HSE06 gives MoSeS (P-6m2) a calculated band gap of 0.98 eV. Experimentally, MoSeS (P3m1) has an optical gap of 1.78 eV (film, 1 layer, 0 K, photoluminescence of the neutral exciton).
TASK gives orthorhombic ordered Sc0.25In0.5Al0.25N (Cmmm, no. 65) (-2% uniaxial strain along [001]) a calculated band gap of 1.94 eV.
HSE06 gives orthorhombic Ce2Cl3N (Ibam, no. 72) a calculated band gap of 3.84 eV.
HSE06 gives LuHI (R-3m) a calculated band gap of 0.00 eV.
HSE06+D3 predicts that monoclinic C7H5N (phenyl cyanide) (Pc, no. 7) has a calculated band gap of 4.63 eV.
mBEEF gives orthorhombic B5N3P2 (Imm2, no. 44) a calculated band gap of 0.46 eV.
HSE06 predicts that monoclinic V2O5 (divanadium pentoxide) (P2_1/c, no. 14) has a calculated band gap of 3.11 eV. Experiment gives V2O5 (Pmmn) an optical gap of 2.31 eV (powder, diffuse reflectance).
r²SCAN predicts that tetragonal IrRuSi2Sr2 (P-4m2, no. 115) has a calculated band gap of 0.00 eV.